Computed values

- Ti$_{3}$CuN (No. 221): r2SCAN calculated VBM–CBM gap 0.0 eV
- Cs$_{2}$CaCd$_{2}$S$_{4}$ (No. 12): GW (G0W0 from r2SCAN) calculated VBM–CBM gap 3.5 eV
- K$_{3}$B$_{6}$O$_{10}$Cl (No. 160): vdW-DF2 calculated VBM–CBM gap 5.0 eV
- La$_{2}$SeSF$_{2}$ (No. 99): HSE06 calculated VBM–CBM gap 2.2 eV
- MgHg$_{3}$Se$_{4}$ (No. 12): HSE06 calculated VBM–CBM gap 0.8 eV
- MgSe2 (Pnnm), on the lattice of MgTe2: LDA calculated VBM–CBM gap 0.5 eV
- NaLa$_{2}$Os$_{3}$O$_{11}$ (No. 201): r2SCAN calculated VBM–CBM gap 0.2 eV
- Ba$_{2}$AuP, slab model of the (110) surface, thickness ≈ 8 Å, indices referred to the ordered cell, As substituted for the outermost P: HSE06 calculated VBM–CBM gap 0.6 eV
- C$_{4}$H$_{4}$As$_{8}$ (No. 14): optB88-vdW calculated VBM–CBM gap 0.5 eV
- BaS$_{2}$ (No. 71): LDA calculated VBM–CBM gap 0.5 eV [lab value: BaS2 (C2/c): optical gap = 2.7 eV (give or take 0.1, taken as an indirect gap, at room temperature, from a Tauc plot of transmittance, on a polycrystalline film)]
- Dy$_{2}$CdGe$_{2}$ (No. 127): HSE06 (remark: 4f levels left out) calculated VBM–CBM gap 0.0 eV
- GaAl$_{3}$N$_{4}$ (No. 38), under biaxial strain of -1% in the (001) plane: HLE17 calculated VBM–CBM gap 3.9 eV [lab value: Al0.75Ga0.25N (alloy, wurtzite, P63mc): band gap = 5.25 eV (film, 300 K, deep-UV photoluminescence)]
- Co3Al4 (R-3m), (0001) surface, 19.2 Å film: HSE06 calculated VBM–CBM gap 0.0 eV
- Sr2HfO4 (Pbam): RS-DDH+SOC calculated VBM–CBM gap 5.9 eV
- Ce$_{2}$Ni$_{21}$B$_{6}$ (No. 225): r2SCAN calculated VBM–CBM gap 0.0 eV
- RbK2IrH6 (No. 225): HSE06 calculated VBM–CBM gap 4.7 eV
- CsFeSbCl$_{6}$ (No. 5): HSE06 calculated VBM–CBM gap 3.6 eV
- Ti$_{6}$C (No. 162), fixed Sc$_{6}$C cell: PBEsol+DMFT calculated VBM–CBM gap 0.0 eV
- K2S2 (P-62m): HSE06 calculated VBM–CBM gap 2.6 eV
- WO$_{2}$F (No. 15): HSE06 calculated VBM–CBM gap 0.2 eV
- kappa-Hf$_{9}$W$_{4}$Co: r2SCAN calculated VBM–CBM gap 0.0 eV
- CsLaZnTe$_{3}$ (No. 63): DD-RSH-CAM with spin-orbit coupling calculated VBM–CBM gap 2.5 eV [lab value: band gap = 2.12 eV (orthorhombic, approximate)]
- Sr$_{2}$Ag$_{6}$In (No. 164): r2SCAN calculated VBM–CBM gap 0.0 eV
- In$_{2}$Al$_{2}$PAs$_{3}$ (No. 160): HSE06 calculated VBM–CBM gap 1.3 eV
- YCrPt$_{6}$ (No. 123): r2SCAN calculated VBM–CBM gap 0.0 eV
- MgZn$_{3}$Se$_{4}$ (No. 115): HSE06 calculated VBM–CBM gap 2.6 eV
- Ga4TeSeS2 (P3m1), superlattice period 1 + 1: GLLB-SC calculated VBM–CBM gap 1.0 eV
- K$_{2}$LiVO$_{4}$ (No. 4): r2SCAN calculated VBM–CBM gap 4.4 eV
- Sr$_{2}$CdBi$_{2}$ (No. 36): PBEsol (remark: doubtful: the gap is so narrow that the bands may be crossed or inverted) calculated VBM–CBM gap 0.0 eV
- CuHg$_{2}$AlS$_{4}$ (No. 82): evGW@r2SCAN calculated VBM–CBM gap 0.7 eV
- MnGeO$_{4}$ (No. 65): HSE06 calculated VBM–CBM gap 2.3 eV
- Ga$_{4}$BiAs$_{3}$ (No. 38): r2SCAN+rVV10 calculated VBM–CBM gap 0.0 eV